{"compound": "LiSbO₂", "space_group": "P2₁/m, #11", "method": "PBEsol", "atomic volume [Å3/atom]": 14}
{"compound": "ZrPd₂Si₃", "space_group": "I4/mmm, #139", "method": "PBEsol", "atomic volume [Å3/atom]": 16}
{"compound": "Zr₂₅Pd₃Ge₁₂", "space_group": "Ama2, #40", "method": "r2SCAN", "atomic volume [Å3/atom]": 20}
{"compound": "rock-salt TiC", "space_group": "Fm-3m", "system": "+2% uniaxial strain along [111]", "method": "TM", "atomic volume [Å3/atom]": 10, "experimental value": "unstrained TiC (Fm-3m): volume = 10.13 Å³/atom (diffraction)"}
{"compound": "GaB3As3P", "space_group": "P3m1", "method": "r2SCAN", "atomic volume [Å3/atom]": 15}
{"compound": "SrMg₂Li₆", "space_group": "Immm, #71", "method": "MACE-MPA-0 (machine-learned potential)", "atomic volume [Å3/atom]": 26}
{"compound": "Sc2CoAgSn2", "space_group": "P3m1", "method": "r2SCAN+rVV10", "atomic volume [Å3/atom]": 20}
{"compound": "monoclinic bismuth chromite", "method": "r2SCAN+U", "atomic volume [Å3/atom]": 12, "experimental value": "volume = 11.78 Å³/atom (7 K, diffraction)"}
{"compound": "CdHfF₆", "space_group": "P4/mmm, #123", "system": "(001)-plane biaxial strain: -2.25%", "method": "r2SCAN", "atomic volume [Å3/atom]": 19}
{"compound": "CuPtCo₂O₄", "space_group": "P2/c, #13", "system": "m/n superlattice, m = 2, n = 2", "method": "SevenNet-l3i5 (machine-learned potential)", "atomic volume [Å3/atom]": 11}
{"compound": "bismuth oxyfluoride", "space_group": "R3̄m, #166", "method": "r2SCAN+D4", "atomic volume [Å3/atom]": 15, "experimental value": "BiOF (P4/nmm): volume = 14.66 Å³/atom (diffraction)"}
{"compound": "Ca₂MgZnN", "space_group": "P4/mmm, #123", "method": "SOGGA", "atomic volume [Å3/atom]": 20}
{"compound": "Ba₂AgZn₄In₃", "space_group": "P4̄m2, #115", "method": "r2SCAN", "atomic volume [Å3/atom]": 25}
{"compound": "CaBiO₃", "space_group": "P2₁/c, #14", "method": "r2SCAN", "atomic volume [Å3/atom]": 14}
{"compound": "Pb₂SnHf₃O₉", "space_group": "Cmmm, #65", "method": "MACE-MPA-0 (machine-learned potential)", "atomic volume [Å3/atom]": 14}
{"compound": "TiMoHfO9", "space_group": "P4mm", "method": "PBEsol", "atomic volume [Å3/atom]": 15}
{"compound": "zinc nitride fluoride", "space_group": "Pna2₁, #33", "method": "r2SCAN", "atomic volume [Å3/atom]": 16}
{"compound": "Ba2AgPuS5", "space_group": "Cmc21", "method": "r2SCAN+rVV10", "atomic volume [Å3/atom]": 26}
{"compound": "2H beta-gallium selenide", "system": "pressurized to 0.5 GPa", "method": "rev-vdW-DF2", "atomic volume [Å3/atom]": 25, "experimental value": "GaSe (P63/mmc) at ambient pressure: volume = 24.13 Å³/atom (diffraction)"}
{"compound": "zirconium diselenide", "space_group": "R3̄m, #166", "method": "r2SCAN+rVV10", "atomic volume [Å3/atom]": 26}
{"compound": "SrCaPt2Al6", "space_group": "Amm2", "method": "HSE06", "atomic volume [Å3/atom]": 20}
{"compound": "Rb₃Na₃Cd₆AsP₅", "space_group": "P31m, #157", "method": "PET-OMat-S (machine-learned potential)", "atomic volume [Å3/atom]": 28}
{"compound": "PbCd2S3", "space_group": "Imm2", "method": "MACE-MPA-0 (machine-learned potential)", "atomic volume [Å3/atom]": 29}
{"compound": "trimanganese carbide", "space_group": "P6₃22, #182", "method": "r2SCAN", "atomic volume [Å3/atom]": 12}
{"compound": "TiAgSn", "space_group": "P6₃/mmc, #194", "method": "PBEsol", "atomic volume [Å3/atom]": 18}
{"compound": "Ir₂Pd₂CoNi₃Si₄", "space_group": "Amm2, #38", "method": "r2SCAN", "atomic volume [Å3/atom]": 12}
{"compound": "FeCo₅", "space_group": "P6̄2m, #189", "method": "r2SCAN", "atomic volume [Å3/atom]": 11}
{"compound": "Ca₄PBiS", "space_group": "I4mm, #107", "system": "pressurized to 1 GPa", "method": "PET-OMAD-S (machine-learned potential)", "atomic volume [Å3/atom]": 28}
{"compound": "TiCrIr₆", "space_group": "P4/mmm, #123", "method": "r2SCAN", "atomic volume [Å3/atom]": 14}
{"compound": "BaCaHf₂O₆", "space_group": "Fm3̄m, #225", "method": "LDA", "atomic volume [Å3/atom]": 14}
{"compound": "RbCuGaF₆", "space_group": "P312, #149", "method": "SevenNet-l3i5 (machine-learned potential)", "atomic volume [Å3/atom]": 17}
{"compound": "ScIrS3", "space_group": "Pnma", "method": "r2SCAN+rVV10", "atomic volume [Å3/atom]": 17}